First-principles data

monoclinic InGa3Te2Se2 [#8], uniaxial strain ε = -3% along [010]
functional: rev-vdW-DF2
calculated direct band gap: 0.174 eV

trigonal ordered Hf0.5Ti0.5S2 [#164]
functional: r2SCAN0
calculated direct band gap: 2.171 eV

orthorhombic Br3F [#36], under 2 GPa
functional: sX-LDA
calculated direct band gap: 2.639 eV
direction-averaged hole mass mh (harmonic mean): 1.871 m0

fluorite-type mercuric fluoride
functional: HSE06
calculated direct band gap: 2.895 eV

tetragonal CsKRb2Ag4Te4 [#107]
functional: evGW@r2SCAN
calculated direct band gap: 1.987 eV

orthorhombic ordered GeSe0.5Te0.5 [#31]
functional: evGW0@PBEsol
calculated direct band gap: 0.925 eV

orthorhombic ordered Si0.5Ge0.375Sn0.125 [#25]
functional: B3LYP
calculated direct band gap: 1.759 eV

YAgSnTe3 [P21/m], (100) surface, 8.5 Å film
functional: LDA
calculated direct band gap: 0.417 eV

monoclinic Al2Si2O7 [#11]
functional: DD-r2SCANH
calculated direct band gap: 8.347 eV

Li6AsSb [P-6m2], (11-20) surface, 9.0 Å film
functional: BLYP
calculated direct band gap: 1.008 eV

Cd3ZnS2Te2 [R3m]
functional: MS0
calculated direct band gap: 0.450 eV

MgZnMo2N4 [P-3m1]
functional: HSE06
calculated direct band gap: 2.605 eV

BaAu2P4 [Fddd]
functional: PBEsol
calculated direct band gap: 0.516 eV

monoclinic BaNb2O6 (barium metaniobate) [#12]
functional: rev-vdW-DF2
calculated direct band gap: 3.620 eV
experiment: BaNb2O6 (C2221): band gap 3.84 eV (powder, diffuse reflectance)

rhombohedral SnGe4Se4Te [#160], +1.5% biaxial (0001) strain at constant perpendicular cell length
functional: PBEsol
calculated direct band gap: 0.322 eV

Sn2GeSi2 [R-3m]
functional: HSE06
remark: doubtful
calculated direct band gap: 0.390 eV

trigonal B3P2Sb [#156]
functional: revTPSS
remark: doubtful: the gap is so narrow that the bands may be crossed or inverted
calculated direct band gap: 1.535 eV

trigonal CdBAsO5 [#152]
functional: HSE12s
calculated direct band gap: 3.996 eV

C6H18SSi2 [C2/c], at 8 GPa
functional: EV93
calculated direct band gap: 5.441 eV

rhombohedral MgInAlO4 [#160]
functional: r2SCAN50
calculated direct band gap: 7.907 eV

C6H8Cl2N2Pd [P2/c], +1% biaxial strain in the (010) plane
functional: BEEF-vdW
calculated direct band gap: 1.415 eV

trigonal Mg5HgO6 [#164]
functional: DD-r2SCANH
calculated direct band gap: 3.724 eV

rhombohedral K2AuH [#166]
functional: DD-PBE0
calculated direct band gap: 3.591 eV

tetragonal SrC2 [I4/mmm]
functional: PBE0
calculated direct band gap: 4.508 eV

rhombohedral SnSe2 (tin diselenide) [#166]
functional: r2SCAN
calculated direct band gap: 0.831 eV
experiment: SnSe2 (CdI2 type, P-3m1): smallest direct gap 1.62 eV (single crystal, 300 K, forbidden direct transitions, optical absorption edge)

monoclinic TeBr3 [#8], under 0.5 GPa
functional: HSE06+D3
calculated direct band gap: 2.932 eV

Mg2C3 [C2/m], +2.4% uniaxial strain along [001]
functional: HSE06
calculated direct band gap: 2.802 eV
total energy per atom referenced to zero strain: 1.475 meV per atom
uniaxial stress σ (positive in tension): 1.848 GPa

cubic Pb2SnTiO6 [#225], +1.5% isotropic strain within the (001) plane
functional: r2SCAN
calculated direct band gap: 2.846 eV

hexagonal Na2Be2PAs [#187]
functional: SOGGA11-X
calculated direct band gap: 3.920 eV

monoclinic BePbHgSe3 [#8]
functional: GLLB-SC
calculated direct band gap: 2.328 eV

rhombohedral B5P2Bi2Sb [#160], -1.2% isotropic strain within the (11-20) plane
functional: HSE06
calculated direct band gap: 0.992 eV

tetragonal CaAg2SnSe4 [#121], using the CaAg2SnS4 cell parameters
functional: HSE06
calculated direct band gap: 1.845 eV
direction-averaged hole mass mh (harmonic mean): 0.422 m0